RaLa2Br8 (space group C2/m) was studied in r²SCAN+rVV10, where its distance to the convex hull equals 28 meV/atom, its E$_{coh}$ equals 4.33 eV atom⁻¹, its theoretical density equals 5.42 g/cc and its formation energy E$_f$ calculated with spin–orbit coupling (SOC) equals -2.326 eV atom⁻¹.
Within r2SCAN, F6 Ni1 Sb1 (space group R$\bar{3}$) is found to have a lattice parameter a of 5.219 Å, a c-axis length of 14.03 Å, a theoretical density of 4.432 g/cc, a mean nearest-neighbor separation of 1.994 Å, a shortest bond length from Ni to its first coordination sphere of 1.989 Å and a maximum distance from Ni to its first-shell neighbors of 1.989 Å.
Mo1 Si2 Ta3(1 1 0) surface (space group Fmm2) (thickness t = 8.7 Å) was studied in vdW-DF3-opt2 (remark: doubtful: it includes the strain energy of another functional's geometry), where its surface energy per unit area equals 2.7 J/m².
Within HISS, neutral Ni on the Al site in Ag1 Al2 Ni1 (space group P4/mmm) (supercell of 32 atoms) is found to have a DOS near E$_F$ (about ±0.4 eV) of 0.232 states/eV per atom.
willemite-II Si$_3$N$_4$ (+0.5% (001) biaxial strain) was studied in GFN1-xTB (tight binding), where its E$_{strain}$ equals 0.488 meV/atom and its mean in-plane normal stress in the tension-positive convention equals 1.498 GPa.
Within r²SCAN+rVV10, Am1 Cs1 Mn1 Se3 (space group Cmcm) is found to have a distance to the convex hull of 19 meV/atom, an E$_{coh}$ of 4.01 eV atom⁻¹, a theoretical density of 5.91 g/cc and a formation energy E$_f$ calculated with spin–orbit coupling (SOC) of -1.530 eV atom⁻¹.
Co1 Ni1 Sc1 Zr1 (space group F$\bar{4}$3m) was studied in r²SCAN with spin–orbit coupling, where its cobalt orbital moment m$_{orb}$ for S ∥ a equals 0.047 μB.
The 121Sb Mössbauer spectrum of Zr2SbP (space group P63/mmc) was studied in r2SCAN, where its Sb Mössbauer isomer shift with respect to InSb equals 1.29 mm/s, its nuclear quadrupole coupling constant of antimony equals 2.20 mm/s, its EFG V$_{zz}$ (Sb) equals -5.01 ×10²¹ V/m² and its η of the EFG at Sb equals 0.00.
As3 Cd2 Ge2 P1 (space group C2) was studied in r²SCAN+rVV10 and r²SCAN, where its largest squared electromechanical coupling factor for thickness-shear vibration equals 0.2 %, its largest thin-film piezoelectric coefficient e$_{31}$,f equals 0.16 C/m² and its maximum energy harvesting figure of merit equals 0.2 GPa.
Within r2SCAN, Ca4 Ga1 Nb1 O8 (space group P2$_1$/c) is found to have an average Bader volume of Ca of 12.1 Å3, an average Bader volume of Ga of 9.2 Å3, an average Bader volume of Nb of 8.9 Å3 and an average Bader volume of O of 15.1 Å3.
A S-site vacancy in La2 S5 Sn1 (space group Pbam) (Wyckoff site 4g, x = 0.19, y = 0.07, z = 0, growth conditions minimizing the defect's E$_{form}$) was studied in r²SCAN with HSE06 band edges (remark: further charges may be stable), where its midgap formation energy equals 0.01 eV.
Ti$_2$GeC MAX phase was studied in SCAN, where its bulk modulus B equals 170 GPa. Experimentally, it has a bulk modulus of 211 GPa (MAX phase).
Ti3Mo2Au (space group P4/mmm) was studied in r2SCAN, where its unscreened plasma energy of the conduction electrons equals 4.50 eV, its minimum unscreened ħω_p over polarizations equals 3.46 eV, its lowest bulk plasmon energy equals 11.46 eV, its total solar absorptance of an opaque surface equals 37 %, its daylight transmission at 10 nm thickness equals 19 % and its hyperbolic bandwidth equals 0.00 eV.
ordered Mg$_{0.5}$Cd$_{0.5}$Se (space group P4/mmm) was studied in BEEF-vdW, where its lowest zone-center optical phonon frequency (negative if imaginary) equals 53.10 cm-1.
Au2 Ca1 O8 Sr4 (space group I4/mmm) was studied in r2SCAN, where its averaged LO-phonon energy E$_{LO}$ equals 40 meV.
Hf1 Ir1 Rh1 Y1 (space group F$\bar{4}$3m) was studied in r2SCAN, where its imaginary dielectric function ε$_2$ (interband only) at 0.5 eV equals 64, its imaginary dielectric function ε$_2$ (interband only) at 0.75 eV equals 34, its imaginary dielectric function ε$_2$ (interband only) at 1 eV equals 27, its imaginary dielectric function ε$_2$ (interband only) at 1.25 eV equals 17, its imaginary dielectric function ε$_2$ (interband only) at 1.5 eV equals 16 and its imaginary dielectric function ε$_2$ (interband only) at 2 eV equals 9.4.
Within r²SCAN shifted to the HSE06 gap, Sc3Al5O12 (space group Ia-3d) is found to have a photon energy at which the direct absorption coefficient reaches 10 μm⁻¹ of 6.59 eV, a direct-transition absorption coefficient α(589 nm) of 0.00 per μm and a theoretical maximum power conversion efficiency of a 0.5 μm thick solar cell from direct absorption of 0.0 %.
Within r2SCAN, CaScZr2N4 (space group Imma) is found to have a calcium 3d density of states at the Fermi energy per eV per calcium atom of 0.10, a scandium 3d density of states at the Fermi energy per eV per scandium atom of 0.29, a zirconium 4d density of states at the Fermi energy per eV per zirconium atom of 0.30 and a nitrogen 2p density of states at the Fermi energy per eV per nitrogen atom of 0.058.
Mg substituting for Y in Lu1 O6 Y3 (space group C2) (4c site (0.0, 0.28, 0.25)) was studied in r²SCAN with HSE06 band edges, where its (−/0) defect level above the top of the valence band equals 1.06 eV and its (−/0) defect level below the bottom of the conduction band equals 4.54 eV.
Cu3 In1 Te4 (space group P$\bar{4}$m2) was studied in r²SCAN+rVV10, where its reflection dip wavelength λ$_{dip}$ equals 460 nm and its reflectance at the dip equals 19 %.
Within r²SCAN+rVV10, Ti$_6$Ge$_5$ (011) on KTbS$_2$ (10$\bar{1}$4) (remark: this method failed a lab check: work of separation) is found to have an interface separation energy of 1.16 J/m².
monoclinic TaTe$_2$ (space group C2/m) (at 1.5 GPa) was studied in r²SCAN+D3(BJ), where its volume per atom equals 26 A^3/atom. When TaTe2 (C2/m) at ambient pressure is measured, the volume is 26.32 Å³/atom (diffraction).
Pt1 Sb1 Te4 (space group P2/m) was studied in r²SCAN+rVV10, where its energy cost of exfoliation per unit area (ΔE$_{exf}$) equals 23.5 meV/Å², its exfoliation energy E$_{exf}$ equals 116 meV/atom, its monolayer density of states at the Fermi level equals 0.37 per eV per atom, its monolayer WF equals 4.73 eV and its vertical distance between the top and bottom atoms of a layer equals 3.40 Å.
An ultrathin sheet of S5 Se3 Sn2 V2 (space group Cm) (N = 2 layers) was studied in r²SCAN+D3(BJ), where its cleavage energy equals 0.4 J/m².